Calculations on Zr5Te2Se2 in No. 12 (+2% biaxial strain parallel to (100)) with LDA yield a density of states within about 0.2 eV of the Fermi level of 0.580 states/eV per atom, an energy relative to the unstrained cell of 6.342 meV/atom and a mean in-plane stress, positive in tension of 2.286 GPa.
With r²SCAN, we obtain for LaRu2P2 in I4/mmm (on the lattice of LaRu2Si2) a density of states within about 0.2 eV of the Fermi level of 0.421 states/eV per atom, a Drude plasma energy (mean over directions) of 3.698 eV, a Drude plasma energy (in the basal plane) of 2.928 eV, a Drude plasma energy (along c) of 4.886 eV, a resistivity times mean free path, ρλ (mean over directions) of 19.62 10⁻¹⁶ Ω m² and a resistivity times mean free path, ρλ (in the basal plane) of 29.23 10⁻¹⁶ Ω m².
With r²SCAN, we obtain for CsCl-type PdIn a density of states within about 0.2 eV of the Fermi level of 0.310 states/eV per atom and a mean Fermi velocity of 11.50 10⁵ m/s.
With revPBE, we obtain for hexagonal TiB2 (under uniaxial strain of -2.4% in the [1-100] direction) a density of states within about 0.2 eV of the Fermi level of 0.123 states/eV per atom.
Calculations on LiPdGa2 in No. 225 with revTPSS yield a density of states within about 0.2 eV of the Fermi level of 0.220 states/eV per atom and a mean Fermi velocity of 10.82 10⁵ m/s.
With PBE, we obtain for a 2D sheet of TiSnSe4 a density of states within about 0.2 eV of the Fermi level of 0.199 states/eV per atom.
With PBE, we obtain for Ta in Im-3m (-1.5% biaxial strain in the (001) plane) a density of states within about 0.2 eV of the Fermi level of 1.341 states/eV per atom, a mean Fermi velocity of 5.900 10⁵ m/s, a Drude plasma energy (mean over directions) of 8.806 eV, a Drude plasma energy (in the basal plane) of 8.913 eV, a Drude plasma energy (along c) of 8.588 eV and a resistivity times mean free path, ρλ (mean over directions) of 4.257 10⁻¹⁶ Ω m². As measured, unstrained Ta (Im-3m) has a plasma energy of 6.2 eV and a plasma energy of 7.2 eV (295 K, Drude fit).
With r²SCAN, we obtain for beta1-Cu3Al a density of states within about 0.2 eV of the Fermi level of 0.258 states/eV per atom and a mean Fermi velocity of 12.13 10⁵ m/s.
Calculations on CsCl-type HfRu with r²SCAN yield a density of states within about 0.2 eV of the Fermi level of 0.176 states/eV per atom.
Calculations on TiMo3Al2C2 in No. 156 with r²SCAN yield a density of states within about 0.2 eV of the Fermi level of 0.356 states/eV per atom, a shear modulus (Hill average) of 127.4 GPa, a Young's modulus (Hill average) of 312.4 GPa, an elastic constant C11 of 342.7 GPa, an elastic constant C12 of 86.73 GPa and an elastic constant C13 of 130.8 GPa.
With LDA, we obtain for LaFeTe3 in No. 221 a density of states within about 0.2 eV of the Fermi level of 1.398 states/eV per atom, a spin polarisation near the Fermi level of -61.71 % and a largest spin moment on one atom of 1.827 μB.
With PBEsol, we obtain for omega-phase Ti a density of states within about 0.2 eV of the Fermi level of 0.962 states/eV per atom, a mean Fermi velocity of 2.347 10⁵ m/s, a Drude plasma energy (mean over directions) of 3.300 eV, a Drude plasma energy (in the basal plane) of 3.287 eV, a Drude plasma energy (along c) of 3.326 eV and a resistivity times mean free path, ρλ (mean over directions) of 13.42 10⁻¹⁶ Ω m². Experiment gives Ti (P63/mmc) a plasma energy of 2.52 eV (Drude fit by eye to infrared optical constants).
Calculations on MgHg in Pm-3m with r²SCAN yield a density of states within about 0.2 eV of the Fermi level of 0.323 states/eV per atom and a mean Fermi velocity of 14.83 10⁵ m/s.
Calculations on BaSi in No. 63 (lattice fixed to that of SrSi) with PBE+D3(BJ) (remark: doubtful) yield a density of states within about 0.2 eV of the Fermi level of 0.239 states/eV per atom.
Calculations on MoP in No. 187 with r²SCAN yield a density of states within about 0.2 eV of the Fermi level of 0.372 states/eV per atom, a mean Fermi velocity of 6.411 10⁵ m/s, a Drude plasma energy (mean over directions) of 5.498 eV, a Drude plasma energy (in the basal plane) of 5.179 eV, a Drude plasma energy (along c) of 6.085 eV and a resistivity times mean free path, ρλ (mean over directions) of 11.46 10⁻¹⁶ Ω m².
Calculations on SbBN2 in P-4m2 with SCAN yield a density of states within about 0.2 eV of the Fermi level of 0.523 states/eV per atom and a mean Fermi velocity of 4.314 10⁵ m/s.